According to r²SCAN, Mg1 N6 W3 in P6₃/mmc, no. 194 has a calculated smallest direct band-gap energy Eg,dir of 1.81 eV.

At the HSE06 level, Al1 F6 Mg1 Tl1 in F4̄3m, no. 216 shows a calculated smallest direct band-gap energy Eg,dir of 6.30 eV.

According to HSE06, Be2 O5 U1 in R3̄m, no. 166 has a calculated smallest direct band-gap energy Eg,dir of 3.42 eV.

When CuCl (F-43m) is measured, the band gap is 3.4 eV (direct). According to HSE06, copper monochloride (CuCl) in P3̄m1, no. 164 has a calculated smallest direct band-gap energy Eg,dir of 2.79 eV.

At the HSEsol level, Cl5 Li1 Sn2 in P1, no. 1 shows a calculated smallest direct band-gap energy Eg,dir of 3.68 eV, a calculated band gap including spin-orbit coupling of 3.22 eV, a density ρ of 3.35 g/cm^3 and a formation energy ΔEcp relative to the most competing phases of 42 meV/atom.

According to r²SCANh, Hg2 O5 Si2 in C2, no. 5 has a calculated smallest direct band-gap energy Eg,dir of 4.35 eV, a density ρ of 5.73 g/cm^3 and a formation energy ΔEcp relative to the most competing phases of 38 meV/atom.

At the HSE06 level, Bi3 I2 Na1 O4 in Amm2, no. 38 shows a calculated smallest direct band-gap energy Eg,dir of 3.10 eV.

At the HSE06 level, TlCrS2 in R-3m shows a calculated smallest direct band-gap energy Eg,dir of 1.69 eV.

According to PBE, Mg3 Nb2 O8 in R3̄m, no. 166 has a calculated smallest direct band-gap energy Eg,dir of 4.54 eV.

At the HSE06 level, Cu1 K1 Na2 O2 in I4mm, no. 107 shows a calculated smallest direct band-gap energy Eg,dir of 3.72 eV.

In experiments on LiMgN (alloy, Fm-3m), the band gap is 3.3 eV. In experiments on LiMgN (antifluorite type), the density is 2.41 g/cm³. At the HSE06 level, α-lithium magnesium nitride in F4̄3m, no. 216 shows a calculated smallest direct band-gap energy Eg,dir of 3.69 eV, a density ρ of 2.48 g/cm^3 and a formation energy ΔEcp relative to the most competing phases of -71 meV/atom.

At the HSE06 level, As1 Hg1 Si7 Tl1 in R3m, no. 160 shows a calculated smallest direct band-gap energy Eg,dir of 0.51 eV.